Within r2SCAN meta-GGA, hcp Re [P63/mmc] (at 5 GPa) (remark: doubtful) is found to have a mean Fermi speed of 5.359 10⁵ m/s.

Within optB88-vdW, V2C (vanadium hemicarbide) [P-3m1, #164] (remark: doubtful) is found to have a mean Fermi speed of 1.993 10⁵ m/s.

Within DFT (PBEsol), SrSi (strontium monosilicide) [Cmcm, #63] (remark: doubtful) is found to have a mean Fermi speed of 3.596 10⁵ m/s.

Within DFT (PBE), hcp magnesium metal [P63/mmc, #194] (+1% biaxial strain in the (0001) plane) (remark: doubtful) is found to have a mean Fermi speed of 9.492 10⁵ m/s.

cubic rhenium(VI) oxide (-2% biaxial strain in the (111) plane) was studied in AM05, where its mean Fermi speed equals 8.990 10⁵ m/s, its E_strain equals 10.53 meV atom⁻¹ and its mean in-plane stress σ_∥ (positive = tensile) equals -6.356 GPa.

α-nickel monosulfide [P63/mmc, #194] was studied in DFT (PBE) (remark: doubtful), where its mean Fermi speed equals 3.426 10⁵ m/s.

B2 PdCu (at 20 GPa) was studied in DFT (PBEsol), where its mean Fermi speed equals 3.814 10⁵ m/s, its free-carrier plasma energy averaged over all directions equals 6.482 eV and its direction-averaged ρλ equals 7.622 10⁻¹⁶ Ω m².

CoSn [Pm-3m, #221] was studied in DFT-LDA (remark: doubtful), where its mean Fermi speed equals 2.498 10⁵ m/s.

TaCu2Ga [Fm-3m] was studied in DFT (PBEsol), where its mean Fermi speed equals 3.817 10⁵ m/s, its polycrystalline shear modulus in the Voigt-Reuss-Hill approximation equals 27.85 GPa, its Hill Young's modulus E_H equals 79.35 GPa, its elastic constant C11 equals 188.4 GPa, its elastic constant C12 equals 169.5 GPa and its elastic constant C44 equals 55.19 GPa.

TiS (titanium(II) sulfide) [P-6m2, #187] was studied in DFT (PBE), where its mean Fermi speed equals 2.261 10⁵ m/s.

Within WC, TaHfN2 [P4/mmm, #123] is found to have a mean Fermi speed of 10.38 10⁵ m/s.

NbRuPtTi [P4mm, #99] was studied in r2SCAN meta-GGA, where its mean Fermi speed equals 3.782 10⁵ m/s.

CuAl3 [Pm-3m, #221] was studied in r2SCAN meta-GGA (remark: doubtful), where its mean Fermi speed equals 13.11 10⁵ m/s.

Within r2SCAN meta-GGA, AuCuAl2 [P3m1, #156] is found to have a mean Fermi speed of 8.905 10⁵ m/s, a polycrystalline shear modulus in the Voigt-Reuss-Hill approximation of 28.46 GPa, a Hill Young's modulus E_H of 79.07 GPa, an elastic constant C11 of 145.8 GPa, an elastic constant C12 of 99.73 GPa and an elastic constant C13 of 92.45 GPa.

ZnSe (zinc(II) selenide) [Fm-3m, #225] was studied in TPSS, where its mean Fermi speed equals 4.781 10⁵ m/s.

Within DFT (PBEsol), AuCu3-type ScGa3 (remark: doubtful) is found to have a mean Fermi speed of 6.177 10⁵ m/s.

Within r2SCAN meta-GGA, CsCl-type IrAl (at 8 GPa) is found to have a mean Fermi speed of 4.394 10⁵ m/s, a free-carrier plasma energy averaged over all directions of 4.381 eV and a direction-averaged ρλ of 24.08 10⁻¹⁶ Ω m².

TiCd [P4/nmm] was studied in DFT (PBE) (remark: doubtful), where its mean Fermi speed equals 3.584 10⁵ m/s.

Au3Pb [Pm-3m, #221] (on the lattice of Pd3Pb) was studied in vdW-DF (remark: doubtful), where its mean Fermi speed equals 9.271 10⁵ m/s.

Within DFT (PBEsol), fluorite-type titanium dihydride (+2% biaxial strain in the (001) plane) (remark: doubtful) is found to have a mean Fermi speed of 2.195 10⁵ m/s.

Within DFT (PBEsol), CsCl-type BePd (remark: doubtful) is found to have a mean Fermi speed of 6.051 10⁵ m/s.

Within DFT (PBEsol), HfAl3 (hafnium trialuminide) [Pm-3m, #221] (on the lattice of HfIr3) (remark: doubtful) is found to have a mean Fermi speed of 7.983 10⁵ m/s.

B2 ZrRu [Pm-3m] (+3% biaxial strain in the (001) plane) was studied in r2SCAN meta-GGA (remark: doubtful), where its mean Fermi speed equals 5.904 10⁵ m/s.

Within r2SCAN meta-GGA, CsCl-type MgPd (-1% biaxial strain in the (001) plane) (remark: doubtful) is found to have a mean Fermi speed of 6.581 10⁵ m/s and an E_strain of -1.830 meV atom⁻¹.

Within DFT (PBEsol), HfN [P63/mmc] (remark: doubtful) is found to have a mean Fermi speed of 5.022 10⁵ m/s.

NiTe (nickel monotelluride) [P63/mmc, #194] (on the lattice of PdTe) was studied in DFT (PBE), where its mean Fermi speed equals 4.000 10⁵ m/s and its highest spin magnetic moment among all atomic sites equals 0.000 μ_B.

L12 TiPd3 [Pm-3m, #221] (-1.6% uniaxial strain along [001]) was studied in DFT (PBEsol), where its mean Fermi speed equals 2.567 10⁵ m/s, its free-carrier plasma energy averaged over all directions equals 2.635 eV, its intraband plasma energy for polarisation parallel to the basal plane equals 2.671 eV, its c-axis Drude plasma frequency equals 2.560 eV, its direction-averaged ρλ equals 32.04 10⁻¹⁶ Ω m² and its basal-plane ρλ equals 32.04 10⁻¹⁶ Ω m².

TaNbP2 [P4/mmm] was studied in DFT (PBEsol) (remark: doubtful), where its mean Fermi speed equals 6.251 10⁵ m/s.

Within r2SCAN+D3(BJ)-ATM, AgCu2In [P-6m2, #187] (remark: doubtful) is found to have a mean Fermi speed of 10.19 10⁵ m/s.

Within r2SCAN meta-GGA, L12 trinickel silicide (+1.6% uniaxial strain along [111]) is found to have a mean Fermi speed of 1.709 10⁵ m/s, a free-carrier plasma energy averaged over all directions of 1.950 eV, an intraband plasma energy for polarisation parallel to the basal plane of 1.957 eV, a c-axis Drude plasma frequency of 1.936 eV, a direction-averaged ρλ of 23.00 10⁻¹⁶ Ω m² and a basal-plane ρλ of 22.63 10⁻¹⁶ Ω m².

D022 VAl3 [I4/mmm] (+3% biaxial strain in the (001) plane, other dimensions held) was studied in DFT (PBE), where its mean Fermi speed equals 2.069 10⁵ m/s.

Within DFT (PBEsol), alpha′-Ag3In [Pm-3m, #221] is found to have a mean Fermi speed of 12.21 10⁵ m/s, a polycrystalline shear modulus in the Voigt-Reuss-Hill approximation of 26.93 GPa, a Hill Young's modulus E_H of 74.35 GPa, an elastic constant C11 of 119.5 GPa, an elastic constant C12 of 95.50 GPa and an elastic constant C44 of 45.88 GPa. Experimentally, Ag3In (alloy, P63/mmc) has a Young's modulus of 82.3 GPa (303 K, nanoindentation).